According to r2SCAN meta-GGA, Ti2NbAuN (P4/mmm) has a reflectance (450 nm) of 54 %, a reflectance (550 nm) of 56 %, a reflectance (633 nm) of 58 % and a reflectance (650 nm) of 57 %.
According to r2SCAN meta-GGA, Sc7In3N2 (Cmmm) has a wavelength (dip in reflectance) of 520 nm and a reflectance (dip in reflectance) of 46 %.
At the r2SCAN+rVV10 level, amorphous Hf65Ba35 oxide (remark: a learned potential made the glass; this method failed its lab check; its conductivities tend to be low) shows a Allen-Feldman thermal conductivity (100 K) of 0.334 W/(m K), a Allen-Feldman thermal conductivity (150 K) of 0.436 W/(m K), a Allen-Feldman thermal conductivity (200 K) of 0.511 W/(m K), a Allen-Feldman thermal conductivity (250 K) of 0.565 W/(m K), a Allen-Feldman thermal conductivity (400 K) of 0.648 W/(m K) and a Allen-Feldman thermal conductivity (500 K) of 0.673 W/(m K).
According to r2SCAN+SOC, RbTlSe (P21/m) has a valence spin splitting of 0.00 meV, a valence spin splitting coefficient α of 0.00 eV Å, a conduction spin splitting of 0.00 meV and a conduction spin splitting coefficient α of 0.00 eV Å.
According to r2SCAN meta-GGA, Y4CoSn (#15) has a largest spin moment within a sphere of 1.15 μB.
At the MACE-MPA-0 (machine-learned potential) level, Fe3RuNi8 (C2/m) shows a volume of 11.5 Å³/atom.
At the r2SCAN+U level, KMn(CO3)(PO4) (#4) shows a mean electron mass of 3.40 m_e.
According to r2SCAN meta-GGA, Cs3Na2AgF9 (P-3m1) has an energy of formation of -2.37 eV/atom.
According to r2SCAN+rVV10, orthorhombic Sr2Ta2O7(010) with a face-centered cubic Pt(100) overlayer, fit 2 (remark: this method failed a lab check: work of separation) has a work of separation of 0.865 J/m².
In the lab, unstrained InN (P63mc) shows a band gap of 0.7 eV (photoluminescence). At the SCAN level, indium(III) nitride (InN) (#136) (biaxially strained by -1% in the (001) plane) (remark: doubtful: the gap is so narrow that the bands may be crossed or inverted) shows a calculated smallest direct gap of 0.131 eV.
According to r2SCAN meta-GGA, ZnSeO3 (Pnma) has a mean Bader charge (Zn) of 1.41 e, a mean Bader charge (Se) of 2.08 e and a mean Bader charge (O) of -1.16 e.
At the r2SCAN+U level, U2Ta6O19 (#63) shows an electron density of states mass of 2.8 m_e, an effective density of conduction states at 300 K of 1.2e+20 per cm³, a distance to the next conduction band of its spin of 0.00 eV, a distance to the conduction bottom of the other spin of 0.11 eV, a hole mass of 31 m_e and a hole density of states mass of 10 m_e.
At the r2SCAN meta-GGA level, Ca2MgO3 (#164) shows a percent change of axes for 1 percent of volume (a) of 0.35 and a percent change of axes for 1 percent of volume (c) of 0.31.
At the r2SCAN meta-GGA level, LiMgCd6 (#187) shows an interband ε2 (3 eV) of 5.7 and an interband ε2 (5 eV) of 1.2.
At the PET-OMat-S (machine-learned potential) level, MnP-type tungsten phosphide (+2% equibiaxial strain in (010), other strain components zero) shows a lowest optical phonon at the zone centre (negative if imaginary) of 103.0 cm⁻¹.
According to r2SCAN+U+rVV10, Cs4MnCl6 (#9) has an energy above hull of 66 meV/atom and a density of 3.41 g/cm³.
At the PET-OMAD-S (machine-learned potential) level, Au3Cu2 (#166) shows an elastic constant C44 of 23.05 GPa, a Poisson's ratio (Hill average) of 0.410, a longitudinal speed of sound in a polycrystal of 3.544 km/s, a transverse speed of sound in a polycrystal of 1.385 km/s and an elastic Debye temperature of 189.5 K.
According to LAK, Rb2CuVS4 (Fddd) has an energy of formation of -1.24 eV/atom.
According to r2SCAN meta-GGA, Co3Ni (110) (#221) (top layer half a layer of Co, then CoNi) has a tensile surface stress averaged over directions of 2.2 N/m.
At the r2SCAN with HSE06 band edges level, a F dopant on an O site (F_O) in Cs5BiMo4O16 (#15) (crystallographic site 8f, atomic coordinates (0.2, 0.44, 0.49)) shows a zero phonon line (hole capture at charge 0) of 3.56 eV, a relaxation energy (hole capture at charge 0) of 1.73 eV, a mean phonon energy (hole capture at charge 0) of 55 meV, a classical barrier to nonradiative capture (hole capture at charge 0) of 0.49 eV, an emission peak if radiative (hole capture at charge 0) of 1.83 eV and an emission width at 300 K (hole capture at charge 0) of 0.82 eV.
At the DD-RSH-CAM level, a vacancy on the O sublattice (V_O) in anti-CdCl2-type caesium oxide (remark: further charges may be stable) shows a transition level above valence band (+2/+1) of 2.00 eV, a transition level below conduction band (+2/+1) of 1.43 eV, a transition level above valence band (+1/0) of 2.96 eV and a transition level below conduction band (+1/0) of 0.48 eV.
At the r2SCAN meta-GGA level, Ni2RhCu2 (#12) shows a mean Bader basin volume (Ni) of 10.9 Å³, a mean Bader basin volume (Rh) of 14.9 Å³ and a mean Bader basin volume (Cu) of 10.8 Å³.
At the r2SCAN meta-GGA level, LaMg9Ga3 (#12) shows an elastic constant (C11) of 92.7 GPa, an elastic constant (C12) of 25.1 GPa, an elastic constant (C13) of 25.0 GPa, an elastic constant (C22) of 90.8 GPa, an elastic constant (C23) of 28.0 GPa and an elastic constant (C33) of 92.0 GPa.
According to HSE06 hybrid DFT, HfRu2As2 (#139) has a lowest optical phonon at the zone centre (negative if imaginary) of 48.13 cm⁻¹.
According to r2SCAN+rVV10, YAu4P2F (#59) has an energy of formation of -0.82 eV/atom.
According to r2SCAN+rVV10, Sn3As4 (#215) has a mean on site force constant (Sn) of 155 N/m and a mean on site force constant (As) of 124 N/m.
According to r2SCAN+SOC, holes in Zr2Be17 (#166) (remark: The undoped crystal's own electrons and holes change the coefficient by 10 μV/K or more up to 10²¹ per cm³ at 300 K, up to 10²¹ at 600 K and up to 10²¹ at 900 K, and the second set's often at heavier doping and lower temperature too. Those values hang on the overlap, and on giving electrons and holes the same relaxation time) has a Seebeck coefficient at 600 K (doping 1e+18 per cm³) of 4 μV/K, a Seebeck coefficient at 600 K (doping 1e+19 per cm³) of 4 μV/K, a Seebeck coefficient at 600 K (doping 1e+20 per cm³) of 4 μV/K and a Seebeck coefficient at 600 K (doping 1e+21 per cm³) of 6 μV/K.
According to WC, ordered RuAl1.5Ga0.5 (#5) has an energy of formation of -0.62 eV/atom.
According to HSE06 hybrid DFT, interstitial Be in BeSiP2 (I-42d) has a transition level above valence band (+2/+1) of 1.25 eV, a transition level below conduction band (+2/+1) of 0.62 eV, a transition level above valence band (+1/0) of 1.54 eV and a transition level below conduction band (+1/0) of 0.33 eV.
According to r2SCAN+rVV10, Sn2PO4 (C2) (remark: elastically unstable) has an elastic constant (C46) of 5.6 GPa.
According to r2SCAN meta-GGA, Ni9Sn2Sb (#123) has a width of hyperbolic range of 0.00 eV and a mean interband ε2 from 800 to 2500 nm of 56.
According to r2SCAN+rVV10, CaHfSb2 (#160) has a colour CIELAB (L*) of 66, a colour CIELAB (a*) of 0.00, a colour CIELAB (b*) of -3 and a colour CIELAB (C*) of 3.